At the PET-OMAD-S (machine-learned potential) level, YZn₅ (No. 191) shows an average volume per atom of 16.2 Å3/atom. As measured, YZn5 (P6/mmm) has a volume of 17.00 Å³/atom (diffraction). According to DFT (PBE), Li3In (P21/m) has an E_form of -0.24 eV/atom. According to r2SCAN, from the optical spectrum, InSn₄ (No. 65) has a Drude plasma energy ħω_p of 9.00 eV. According to DFT (r2SCAN), La₂Zn₉Al₈ (No. 166) has a theoretical bandgap energy of 0.00 eV. According to r2SCAN, ZnTe:P ([P] = 10^17.63 cm⁻³, growth temperature 720 °C, anion share 1) has a log10 of the free hole concentration p in cm⁻³ of 18.83, an acceptor level measured from the valence-band edge of 0.0447 eV, a log₁₀(compensating charge density/cm⁻³) of 12.4 and a supersaturation expressed as a chemical potential difference of -0.231 eV. At the LAK level, B2 cobalt aluminide (No. 221) shows an average volume per atom of 11.5 Å3/atom. According to DFT (r2SCAN), Zr₃Si₅C₈ (No. 81) has a hole effective mass (harmonic mean over directions) of 0.817 m_e. According to DFT (r2SCAN), CaBe₂(BO₃)₂ (No. 2) has a magnetic moment of 0.00 Bohr magnetons per atom.